Within r²SCAN, Ca$_{2}$AcRuO$_{6}$ [No. 7] is found to have a ΔE$_{hull}$ of 0.0 meV per atom, an atomisation energy per atom of 5.81 eV atom⁻¹, a ρ of 6.17 g/cm3 and a SOC-corrected formation energy of -2.710 eV atom⁻¹.
SrLaAuZn [No. 99] was studied in r²SCAN, where its average Bader charge of Sr equals 1.30 e, its average Bader charge of La equals 1.34 e, its average Bader charge of Au equals -1.53 e and its average Bader charge of Zn equals -1.12 e.
Within r²SCAN, La4RuRh2 [C2/m] is found to have an RMS Fermi speed of 0.39 ×10⁶ m/s, an Allen–Dynes logarithmically averaged phonon energy of 8.5 meV, an α²F(ω)/ω-weighted RMS phonon energy of 9.9 meV, a product λ⟨ω²⟩ of electron-phonon coupling strength and mean-square phonon energy of 39 meV², a phonon energy ħω where cumulative λ(ω) reaches λ/2 of 8.7 meV and a highest phonon energy ħω_max of 20 meV.
Within r²SCAN, ScHf$_{3}$N$_{4}$ [No. 221] is found to have a magnetization M of 0.00 μ_B/atom.
Y$_{2}$PdZn$_{3}$Ga$_{4}$ [No. 115] was studied in r²SCAN, where its volume equals 18.0 Å3/atom.
Within r²SCAN+rVV10, C$_{4}$H$_{4}$BrN$_{2}$NaO$_{3}$ [No. 15] is found to have a C11 of 49.3 GPa, a C12 of 17.8 GPa, a C13 of 22.0 GPa, a C22 of 24.7 GPa, a C23 of 13.8 GPa and a C33 of 49.2 GPa.
The (10$\bar{1}$0) surface of NiIrF$_{6}$ [No. 163] (NiF$_{4}$ termination above Ir$_{2}$F$_{4}$, from the bulk band edges) was studied in r²SCAN, where its E$_{vac}$ − E$_{VBM}$ equals 6.77 eV.
MnFe [R-3m] was studied in r²SCAN, where its enthalpy of formation equals 0.14 eV atom⁻¹.
Within r²SCAN shifted to the HSE06 gap + spin-orbit coupling, rhombohedral BiAlO3 [R3c] is found to have a refractive index perpendicular to the c axis at 589 nm of 2.48 and an index of refraction for c-polarized light (589 nm) of 2.39.
Sr$_{2}$Mo$_{2}$NO$_{5}$ [No. 123] was studied in MACE-MPA-0 (machine-learned potential), where its volume equals 13.4 Å3/atom.
Within r²SCAN+rVV10, 2H-MoSeS (remark: without LO-TO splitting) is found to have a highest Γ-point phonon frequency of 442 1/cm. When MoSeS (Janus 2H-type monolayer, P3m1) is measured, the highest zone-centre phonon is 441 cm⁻¹ (monolayer, 298 K, Raman).
Mn5Ir [Cmmm] was studied in r²SCAN, where its logarithmic volume derivative of the magnetic moment equals 0.79 and its bulk modulus under hydrostatic loading equals 106 GPa.
Within MACE-MPA-0 (machine-learned potential), NiAs-type TiS (-0.8% equibiaxial strain in (10$\bar{1}$0)) is found to have a volume of 14.7 Å3/atom. In experiments on unstrained TiS (P63/mmc), the volume is 15.18 Å³/atom (diffraction).
Ca$_{2}$CdSe$_{2}$F$_{2}$ [No. 115] was studied in r²SCAN (remark: without LO-TO splitting), where its highest Γ-point phonon frequency equals 336 1/cm.
RhAu$_{4}$Zn$_{5}$ [No. 123] was studied in r²SCAN, where its real part of the dielectric function at 633 nm equals -15 and its imaginary part of the dielectric constant at a wavelength of 633 nm equals 10.
KHS$_{3}$ [No. 4] was studied in r²SCAN shifted to the HSE06 gap, where its refractive index extrapolated to infinite wavelength equals 2.00, its high-frequency relative permittivity equals 4.00, its RI at 589 nm equals 2.09, its long-wavelength Δn equals 0.274, its birefringence Δn at 589 nm equals 0.337 and its Abbe no. equals 13.
In$_{8}$Ga$_{6}$Sn [No. 148] was studied in r²SCAN, where its electric field gradient (EFG) V$_{zz}$ at gallium nuclei equals -2.57 ×10²¹ V/m², its EFG asymmetry parameter η at the Ga site equals 0.33, its Ga NQCC (absolute value) equals 10.6 MHz, its max. NQR freq. (Ga) equals 5.40 MHz, its electric field gradient (EFG) V$_{zz}$ at tin nuclei equals 0.42 ×10²¹ V/m² and its EFG asymmetry parameter η at the Sn site equals 0.00.
Within BEEF-vdW, TiCo [No. 221] (uniaxial strain ∥ [111]: -2.4%) is found to have a volume of 13.2 Å3/atom.
Rb$_{3}$CuPd$_{2}$F$_{9}$ [No. 12] was studied in r²SCAN, where its electron density-of-states effective mass equals 3.8 m₀, its conduction band effective density of states N$_{c}$ at 300 K equals 1.9e+20 cm^-3, its ΔE to next CB (same spin) equals 0.30 eV, its hole effective mass m$_{h}$* equals 1.4 m₀, its m$_{h}$* (DOS) equals 2.2 m₀ and its hole effective density of states (Nv) at 300 K equals 8.2e+19 cm^-3.
Rb$_{7}$NbAs$_{4}$ [No. 31] was studied in r²SCAN+rVV10, where its electron density-of-states effective mass equals 5.4 m₀, its conduction band effective density of states N$_{c}$ at 300 K equals 3.2e+20 cm^-3, its energy difference between the first and second conduction bands equals 0.00 eV, its hole effective mass m$_{h}$* equals 2.3 m₀, its m$_{h}$* (DOS) equals 2.2 m₀ and its hole effective density of states (Nv) at 300 K equals 8.2e+19 cm^-3.
Within r²SCAN, Pd$_{9}$Al$_{2}$Bi [No. 123] is found to have a DOS(E$_{F}$) (with SOC) of 0.60 per eV per atom.
La$_{4}$FeZn [No. 15] was studied in r²SCAN, where its volume equals 29.9 Å3/atom.
monoclinic WO2 [P21/c] (on the r2SCAN structure) was studied in RPA, where its enthalpy of formation equals -1.99 eV atom⁻¹. Measurements on it find a formation enthalpy of -589.5 kJ/mol (monoclinic, 298 K).
Pb$_{3}$Hg$_{2}$Te$_{5}$ [No. 166] was studied in r²SCAN, where its ρ equals 8.583 g/cm3, its mean nearest-neighbour distance equals 3.162 angstrom, its unit cell dimension a equals 4.502 angstrom, its c-axis lattice parameter equals 54.92 angstrom and its average distance from the Hg site to its 6 nearest neighbors equals 3.102 angstrom.